Computed values

Formula; Space group; System; Method; Remark; Result; lab value
As₂GaLiNa₂; #64; -; DFT-r2SCAN; -; "phonon contribution to the Helmholtz free energy (T = 50 K) 33 meV atom⁻¹; phonon contribution to the Helmholtz free energy (T = 100 K) 29 meV atom⁻¹; phonon contribution to the Helmholtz free energy (T = 200 K) 10 meV atom⁻¹; phonon contribution to the Helmholtz free energy (T = 298 K) -19 meV atom⁻¹; phonon contribution to the Helmholtz free energy (T = 600 K) -150 meV atom⁻¹; phonon contribution to the Helmholtz free energy (T = 1000 K) -384 meV atom⁻¹"; -
CuErS₂; #62; -; DFT-r2SCAN; 4f levels left out; "hull distance 0.0 meV atom⁻¹; mass density 6.07 g cm⁻³"; CuErS2 (orthorhombic CuErS2 type, P212121): density = 6 g/cm³ (X-ray density)
AsBa₂LaO₆; #225; -; DFT-r2SCAN; -; "Ba root mean square displacement (1D RMSD) at 298 K 0.088 Å; La root mean square displacement (1D RMSD) at 298 K 0.063 Å; As root mean square displacement (1D RMSD) at 298 K 0.056 Å; O root mean square displacement (1D RMSD) at 298 K 0.098 Å"; -
Mn3Fe; P21/m; -; DFT-r2SCAN; -; maximum integrated spin magnetization within an atomic sphere 3.48 μB; -
LaMn₄Sn₆; #121; -; DFT-r2SCAN; -; ΔHf -0.15 eV/atom; -
pyrochlore neodymium zirconate; -; temperature: 300; DFT-r2SCAN; -; "phonon thermal conductivity κph in the direction where it is highest, from the Boltzmann equation with r2SCAN at 300 K 1.76 W/m·K; direction-averaged phonon thermal conductivity of the isotopically pure crystal at 300 K from the Boltzmann transport equation with r2SCAN 1.76 W/m·K; relative weight of four-phonon processes in the scattering of heat-conducting phonons at 300 K (r2SCAN Boltzmann transport) 15.0 %; phonon MFP at 50% of cumulative κL at 300 K from the Boltzmann transport equation with r2SCAN 26.2 nm; lattice thermal conductivity along the a axis at 300 K from the Boltzmann transport equation with r2SCAN 1.76 W/m·K; κ_lat,b (300 K, BTE, r2SCAN) 1.76 W/m·K"; thermal conductivity = 1.6 W/(m K)
AsCaClHg; #166; -; rVV10; without LO-TO splitting; maximum zone-center phonon frequency (no LO-TO splitting) 219 cm⁻¹; -
CuNi₂Pd₃; #123; -; DFT-r2SCAN; -; "intraband plasma frequency 6.03 eV; r.m.s. Fermi speed 3.91 ×10⁵ m/s; λ × ρ0 7.58 ×10⁻¹⁶ Ω m²; minimum plasma frequency 5.75 eV; highest plasma frequency ωp in any direction 6.17 eV; ρλ along the most favorable axis 6.74 ×10⁻¹⁶ Ω m²"; -
CsGdS₂; #194; -; DFT-r2SCAN; -; cell volume per atom 29.8 Å³ per atom; volume = 29.35 Å³/atom (293 K, diffraction)
H₄PtSr (001) surface; #71; slab thickness = 7.0 Å; DFT-PBEsol; -; surface electron affinity 4.06 eV; -
CaWN3; C2/m; -; r2SCAN with spin–orbit coupling; -; "valence-band spin splitting 0.00 meV; VB spin-splitting coefficient α 0.00 eV Å; CB spin splitting 0.00 meV; spin-splitting strength α in the conduction band 0.00 eV Å"; -
Ca₃N₆Np₂U; #12; -; DFT-r2SCAN; -; "U 6d orbital occupancy per atom 1.9; occupied U 6d band centre relative to EF -3.77 eV; U 5f orbital occupancy per atom 2.6; occupied U 5f band centre relative to EF -1.77 eV; Np 6d orbital occupancy per atom 1.7; occupied Np 6d band centre relative to EF -3.53 eV"; -
2D heterostructure PtTeS/Bi₂Te₂Se; -; -; r2SCAN+rVV10 with HSE06 band edges; this method failed a lab check: barrier for holes; VBM of the bottom layer relative to the top layer 0.576 eV; -
SnTi₅Zn₂; #139; -; DFT-r2SCAN; -; "μ0M 0.23 T; spin polarization of the density of states at the Fermi level -3 %"; -
trigonal C₅V₆; -; -; DFT-r2SCAN; -; bulk modulus B0 250 GPa; -
Bi₅In; #65; -; r2SCAN+rVV10; -; "average QTAIM atomic volume of In 27.9 Å³; average QTAIM atomic volume of Bi 31.4 Å³"; -